r2SCAN+rVV10 gives the (110) face of In3 Se4 Tl1 (space group #97) (remark: may be polar) a surface energy σ of 0.7 J/m2.
r2SCAN predicts that the (100) face of Ga2 Ge2 O7 (space group #12) (remark: perhaps lowered by a distortion) has a surface energy σ of 0.8 J/m2.
r2SCAN+rVV10 predicts that C₅H₁₁NO (space group #14) has a N 2p orbital occupancy per atom of 4.2 and a band center ε_2p − E_VBM of occupied N states of -4.57 eV.
r2SCAN predicts that K2 O3 Sn1 (space group #62) has an electron m* (∥ a) of 0.36 m₀, an electron effective mass along b of 0.51 m₀ and a me* along c of 0.51 m₀.
MVS gives Ba5 Ca1 (space group #38) a DOS within ~0.2 eV of EF of 1.306 states/eV per atom.
r2SCAN+rVV10 predicts that trigonal Te(101̄0)/rock-salt NiO(100) has an ideal work of separation (W_sep) of 0.62 J/m2, a shortest distance across the interface of 2.69 angstrom and an interfacial dipole energy of -0.08 eV.
r2SCAN+rVV10 predicts that Y4TiF16 (space group P-1) has a V/N of 13 Å³ per atom.
HSE06 predicts that Al1 Co1 Nb1 (space group #194) (using the NbRuCo cell parameters) (remark: doubtful: the cells may be in different spin or electronic states, so their differences needn't come from the stated change) has a total magnetic moment per atom of 0.5 μB per atom.
r2SCAN + spin-orbit coupling gives Fe5Pt (space group P4/mmm) a magnetic anisotropy constant K of 1.51 MJ/m³, a magnetocrystalline energy of 0.14 meV per magnetic atom, a magnetic anisotropy field HK of 1.7 T, a magnetic hardness parameter of 0.61, an upper bound on (BH)_max of 1026 kJ/m³ and a spin magnetization of 2.27 T.
r2SCAN predicts that Mn1 O2 S2 Sr2 Zn1 (space group #156) has a Sr-projected mean phonon frequency of 135 cm^-1, a Zn-projected mean phonon frequency of 149 cm^-1, a Mn-projected mean phonon frequency of 177 cm^-1, an O-projected mean phonon frequency of 386 cm^-1 and a S-projected mean phonon frequency of 225 cm^-1.
r2SCAN gives Hf3Ni2Si3 (space group Cmcm) an axial thermal expansivity (1/a)(da/dT) at 300 K of 11.5 ppm/°C, a b-axis CTE at 300 K of 0.2 ppm/°C and a lattice thermal expansion coefficient (1/c)(dc/dT) at 300 K of 12.3 ppm/°C.
r2SCAN predicts that Co1 Zr2 (space group #140) has a formation energy from the elements of -0.2 eV per atom. Measurements on it find a formation enthalpy of -79.19 kJ/mol (298 K, direct synthesis calorimetry).